First-principles data

RbGeCl3 (space group P21/m) by r²SCAN+rVV10 => calculated E_gap 3.99 eV [experimental value: optical gap = 3.9 eV (powder, UV-visible absorption edge)]
K10SrSn12 (space group I-43m) by r2SCAN meta-GGA => calculated E_gap 1.25 eV
Li8Pb2Mn2O11 (space group P1) by r²SCAN+U => calculated E_gap 1.39 eV
Hf4S5Te3 (space group Pm), -0.8% uniaxial strain along [100] by DFT-LDA => calculated E_gap 0.00 eV
ScRe2O6 (space group P21/c) by HSE06 hybrid DFT => calculated E_gap 0.00 eV
FeAm3O6 (space group Cmc21) by HSE06 hybrid DFT => calculated E_gap 2.16 eV
MgRuCoSi (space group F-43m) by r2SCAN meta-GGA => calculated E_gap 0.00 eV
NbMo3SSe7 (space group P3m1), -1.6% biaxial strain in the (0001) plane by HSE06 hybrid DFT => calculated E_gap 0.00 eV